Computed values

B11 ZrAg, +1.2% [110] uniaxial strain | MEAM (force field) | average volume per atom: 20 Å^3/atom [experiment: unstrained ZrAg (P4/nmm): volume = 19.85 Å³/atom (diffraction)]
Cu1 O2 Sn1 (No. 99), nanosheet, 1L | r²SCAN+D3(BJ) | cleaving energy: 0.3 J/m^2
Sr1 Zn5 (No. 191), keeping the SrAg5 lattice | PBEsol | ρ0λ along c: 10.83 10⁻¹⁶ Ω m²
H1 K1 (No. 225) | PBE | GH: 10.92 GPa | isotropic Young's modulus in the Voigt–Reuss–Hill (VRH) scheme: 26.17 GPa | second-order elastic constant C11: 30.25 GPa | second-order elastic constant C12: 6.58 GPa | second-order elastic constant C44: 10.34 GPa
Ge1 Li2 O3 (No. 36) | HSE06 | magnetic moment per atom: 0.0 μB/atom
B2 IrAl, neutral Al vacancy, simulation box of 32 atoms | optB88-vdW (remark: doubtful) | density of states within about 0.4 eV of the Fermi energy: 0.136 states/eV per atom
La1 O3 Y1 (No. 156), (11-20) surface plane, 7.6 Å thin film | PBE | calculated direct gap Eg,dir: 3.071 eV
ordered Ba0.5Sr0.5 (No. 123) | r2SCAN | average volume per atom: 62 Å^3/atom